Simulation summary

With r2SCAN, we obtain for K2Ca2BiAs (P4mm) a lowest zone-center optical phonon frequency (negative if imaginary) of 44.24 cm-1, an orientationally averaged electronic relative permittivity ε<sub>r</sub>,∞ of 5.723 and a zero-frequency electronic refractive index (directional average) of 2.392.
With HSE06, we obtain for the (010) facet of orthorhombic GeSe<sub>2</sub> (Fdd2) (terminated by a half-occupied layer of Se over Ge, from the bulk band edges) a conduction band minimum below the vacuum level of 4.47 eV.
With r2SCAN, we obtain for tetragonal ZnCuY<sub>4</sub> (P4/mmm) an energy above the convex hull of 43 meV atom⁻¹, an atomisation energy per atom of 3.82 eV/atom and a D<sub>calc</sub> of 5.23 g/cm^3.
In experiments on unstrained SiS2 (Ibam), the density is 2 g/cm³. With HSE06+D3, we obtain for HP1-SiS<sub>2</sub> (P2<sub>1</sub>/c) (uniaxial strain ∥ [001]: -3.6%) a unit cell dimension a of 6.212 Å, a b-axis length of 8.125 Å, a lattice parameter c of 5.662 Å, a D<sub>calc</sub> of 2.164 g/cm^3, a nearest-neighbor distance averaged over all atoms of 2.120 Å and a shortest Si–neighbor distance in the first coordination shell of 2.117 Å.
With r2SCAN+rVV10 shifted to the HSE06 gap, we obtain for PtS2 (Pbca) a calculated absorption edge offset above E<sub>g</sub> of 0.78 eV, a photon energy hν at the 10 per micron onset of direct absorption of 3.01 eV, a direct absorption coefficient at 589 nm of 0.00 per μm and an ideal solar cell efficiency η (thickness L = 0.5 μm, direct absorption) of 7.2 %.
Calculations on cubic InPd<sub>3</sub> (Pm-3m) (uniaxial strain ∥ [001]: +1%) with PBEsol yield a lowest zone-center optical phonon frequency (negative if imaginary) of 122.3 cm-1.
In experiments on CaSb2O6 (P-31m), the volume is 13.27 Å³/atom (294 K, diffraction). Calculations on PbSb2O6-type CaSb2O6 (P-31m) with r2SCAN yield a cell volume per atom of 13.4 Å^3/atom.
With r2SCAN+rVV10, we obtain for monoclinic ScK<sub>3</sub>Sb<sub>2</sub>Se<sub>6</sub> (C2/m) a m<sub>e</sub>* (DOS) of 0.99 m_e, an effective density of states for electrons at T = 300 K of 2.5e+19 cm^-3, a spacing of the two lowest CBs of 0.67 eV, a valence-band hole effective mass of 0.58 m_e, a hole DOS mass m<sub>dh</sub> of 4.3 m_e and a valence-band effective DOS at 300 K of 2.3e+20 cm^-3.
With r2SCAN with HSE06 band edges, we obtain for O on N's site in Ca(SCN)2 (C2/c) a 0–0 transition energy for hole capture starting from charge state 0 of 2.40 eV.
With r2SCAN+rVV10, we obtain for monoclinic YTb<sub>2</sub>Cs<sub>3</sub>Se<sub>6</sub> (C2/m) an effective hole mass parallel to a of 0.56 m_e, a hole eff. mass (b direction) of 0.56 m_e and a m<sub>h</sub>* (⊥ ab plane) of 3.9 m_e.
Calculations on type-II clathrate Ge (Fd-3m) with HSE06 yield a S<sub>undoped</sub>(900 K) with DOS scattering of -804 μV/K.
With r2SCAN+rVV10, we obtain for cubic ZnS (100) grown on ZnAl<sub>2</sub>Se<sub>4</sub> (100), lattice match 2 a work of separation per unit area of 1.82 J/m², a shortest nearest-neighbor distance across the interface of 2.21 Å and an interface dipole of 0.581 eV.
With PBEsol, we obtain for Hg4STe3 (Cm) a cell volume per atom of 32.1 Å^3/atom.
Calculations on SrCu2O3 (Cmmm) (at 300 K) with r2SCAN yield a lattice thermal conductivity along the a axis within a single 100 nm grain of 8.8 W m-1 K-1, a κ<sub>L</sub> ∥ b (within one 100 nm grain) of 5.3 W m-1 K-1 and a lattice thermal conductivity κ<sub>L</sub> of an individual 100 nm crystallite along the c axis of 3.1 W m-1 K-1.
With r2SCAN, we obtain for hexagonal ZrScCS (P6<sub>3</sub>mc) a density of states at the Fermi level of 0.39 per eV per atom.
Calculations on tetragonal Al<sub>2</sub>Au<sub>4</sub>Ca (I4/mmm) with r2SCAN yield a shear elastic modulus of 29.8 GPa, a Young's modulus of 82.2 GPa, a Poisson's ratio of 0.38, a D<sub>calc</sub> of 11.5 g/cm^3, a bulk modulus of 115 GPa and an A<sub>U</sub> of 1.4.
Calculations on chalcopyrite AgGaS2 (I-42d) (at 300 K) with r2SCAN yield a frequency below which phonons contribute 50% of κ<sub>L</sub> in 100 nm grains of 42 cm-1 and a frequency below which phonons contribute 90% of κ<sub>L</sub> in 100 nm grains of 127 cm-1.
Calculations on tetragonal Sc<sub>2</sub>VO<sub>8</sub>As (I-4m2) (absolute temperature 300 K) with r2SCAN yield a phonon thermal conductivity along the a axis of 4.5 W m-1 K-1, a b-axis lattice thermal conductivity of 4.5 W m-1 K-1 and a κ<sub>L</sub> along c of 4.0 W m-1 K-1.
With r2SCAN+rVV10, we obtain for MgHgSe2 (Pna21) a B<sub>0</sub> of 51 GPa.
With LDA, we obtain for wurtzite GaAs (under +2.25% shear between [0001] and [11-20]) a ΔE vs. the undeformed cell of 1.241 meV atom⁻¹ and a shear stress of 0.793 GPa.
Calculations on NdZn (110)/La<sub>2</sub>Zr<sub>2</sub>O<sub>7</sub> (110) with r2SCAN+rVV10 with HSE06 band edges (remark: this method failed a lab check: a barrier's change between two metals on one substrate; 4f levels left out) yield an E<sub>c</sub> − E<sub>F</sub> at the interface of 1.21 eV and an E<sub>F</sub> − E<sub>v</sub> at the interface of 4.33 eV.
With r2SCAN+rVV10, we obtain for tetragonal Y<sub>5</sub>Sb<sub>4</sub>Te (I4/mmm) a principal component of the electric field gradient at the tellurium site of -1.24 ×10²¹ V/m² and an EFG asymmetry parameter η at the Te site of 0.00.
With r2SCAN, we obtain for hexagonal Sn<sub>6</sub>Mn<sub>6</sub>Mg (P6/mmm) a shortest Mn–Sn distance of 2.78 Å and a shortest Mg–Sn distance of 2.97 Å.
With r2SCAN with HSE06 band edges, we obtain for a Mg-site vacancy in hexagonal AlMgLa<sub>3</sub>S<sub>7</sub> (P6<sub>3</sub>) (Δμ at the growth limit of lowest defect ΔH<sub>f</sub>) (remark: further charges may be stable) a formation energy at the VBM for charge state +2 of 0.59 eV, a formation energy at the VBM for charge state 0 of 1.65 eV and a formation energy at the VBM for charge state -2 of 2.96 eV.